Calculated properties

* Ni(ClO4)2 (R-3): r2SCAN+rVV10 Ni RMS displacement per axis at 0 K 0.044 angstrom, Cl RMS displacement per axis at 0 K 0.043 angstrom, O RMS displacement per axis at 0 K 0.064 angstrom
* AuSr4Sb2 (R-3m, rhombohedral): r2SCAN+rVV10 Im ε_inter at ħω = 0.5 eV 8.5, Im ε_inter at ħω = 0.75 eV 11, Im ε_inter at ħω = 1 eV 8.0, Im ε_inter at ħω = 1.25 eV 4.4, Im ε_inter at ħω = 1.5 eV 2.3, Im ε_inter at ħω = 2 eV 6.8
* Sc2Te3 (P-31c, trigonal): r2SCAN shifted to the HSE06 gap+SOC calculated E_onset − Eg 0.21 eV, direct absorption edge (α = 10 μm⁻¹) 1.65 eV, direct absorption coefficient at 589 nm 25 per μm, photovoltaic efficiency limit of a 0.5 μm film from direct optical transitions 15.6 %
* Al3B2P4As (Cm), (010) surface, 5.3 Å film: HSE06 hybrid DFT calculated electronic band gap 0.57 eV
* MnO5S (Pnma, orthorhombic): r2SCAN+U (remark: without LO-TO splitting) ω_max(Γ) 1212 1/cm
* GaCuHf (P-6m2, hexagonal): r2SCAN meta-GGA Hf 5d PDOS at EF (states/eV/Hf atom) 0.39, Cu 3d PDOS at EF (states/eV/Cu atom) 0.075, Ga 4s PDOS at EF (states/eV/Ga atom) 0.004, Ga 4p PDOS at EF (states/eV/Ga atom) 0.10
* Nb2Mn4O9 (P-3c1, trigonal): r2SCAN meta-GGA enthalpy of formation -2.43 eV atom⁻¹
* Cr2Se3 (P-1, triclinic): r2SCAN meta-GGA V/N 20.4 Å^3/atom; vs expt.: Cr2Se3 (R-3): volume = 19.49 Å³/atom (diffraction)
* Ga7RhTi8F48 (P-1): r2SCAN+U enthalpy of formation -3.23 eV atom⁻¹
* GaMnB (Cmmm, orthorhombic): PBEsol+DMFT at 600 K with a fixed double counting, paramagnetic paramagnetic DMFT band gap 0.0 eV, m*/m_band (DMFT) 2.20, Sommerfeld coefficient γ per formula unit from DMFT 12.7 mJ/(mol K²), maximum instantaneous local moment along a single axis (DMFT) 2.12 Bohr magnetons, largest long-lived local moment along one axis in paramagnetic DMFT 0.90 Bohr magnetons
* La4GePTe2 (Cmmm, orthorhombic): HSE06 hybrid DFT enthalpy of formation -1.60 eV atom⁻¹
* TiAgKF6 (P312, trigonal): SevenNet-0+D3(BJ) (machine-learned potential) C44 9.54 GPa, νH 0.360, longitudinal sound speed in the polycrystalline material 3.163 km/s, speed of sound (shear waves, polycrystal) 1.480 km/s, elastic Debye temperature θD 192.3 K
* Np2CdRb3O9 (P3m1, trigonal): r2SCAN+U Vzz(Cd) -0.34 ×10²¹ V/m², asymmetry parameter of the electric field gradient at Cd 0.07
* Ag3Co3O4 (R-3m, rhombohedral): DFT (PBEsol) (remark: not the ground state; doubtful) enthalpy of formation -0.03 eV atom⁻¹
* β-AlGaO3, Ga vacancy: r2SCAN with HSE06 band edges emission bandwidth at 300 K for electron capture by a center of charge -2 0.76 eV
* FeInAs2O8 (I-4m2, tetragonal): r2SCAN+U mh* (ab plane) 2.9 mₑ, m*h,∥c 7.8 mₑ
* GeS (P21/m, monoclinic), Ge vacancy, at the chemical potential limit most favorable to the defect: r2SCAN+rVV10 with HSE06 band edges (remark: The perfect crystal gains by a distortion that a defect or a carrier set off in another calculation, so it is probably unstable at 0 K, and these numbers are for the undistorted form) defect formation energy at the valence band maximum (q = 0) 0.66 eV, defect formation energy at the valence band maximum (q = -1) 0.67 eV, defect formation energy at the valence band maximum (q = -2) 0.69 eV
* Sb2Se3 (P21/c, monoclinic), (11-2)-oriented surface, terminated by Se over Se (out of SbSe), half a layer of Se, Sb (out of SbSe) and Sb, from the bulk band edges: HSE06 hybrid DFT valence band maximum below the vacuum level 5.95 eV; vs expt.: Sb2Se3 (orthorhombic, Pbnm setting, Pnma): surface ionisation energy = 5.13 eV ((100) face, XPS valence band edge and secondary electron cut-off)
* VInO2 (R-3m, rhombohedral), applied [0001]–[1-100] shear of +4.5%: PBEsol+DMFT max. long-lived d moment (PM state) 1.901 Bohr magnetons, maximum equal-time d-shell moment 2.136 Bohr magnetons
* C3H2N2O3 (P21/c, monoclinic): r2SCAN+rVV10 distance to the convex hull 99 meV per atom, cohesive energy per atom 5.27 eV atom⁻¹, density ρ 1.81 g/cm^3
* In9Sc2Y (P4/mmm, tetragonal): r2SCAN meta-GGA shear modulus of elasticity 25.8 GPa, tensile modulus 68.1 GPa, Poisson's ratio ν 0.32, density ρ 7.19 g/cm^3, B 62.8 GPa, universal elastic anisotropy index 0.04
* BaAu9Zn3 (C2/m): r2SCAN meta-GGA unscreened free-electron (Drude) plasma energy 5.21 eV, lowest of the three principal unscreened plasma energies 4.93 eV, −ε1/ε2 at 633 nm 1.1, percentage of solar radiation absorbed by an opaque slab 28 %, visible light transmittance of a 10 nm film 30 %, hyperbolic bandwidth 0.00 eV
* LaZn(100) on top of Ba3V2O8(01-12): r2SCAN+rVV10 shortest nearest-neighbour distance across the interface 2.29 angstrom, interfacial dipole 0.93 eV
* TaHf2S3Se3 (R3, rhombohedral), freestanding sheet, 1L nanosheet: rVV10 cleavage energy 0.42 J m⁻²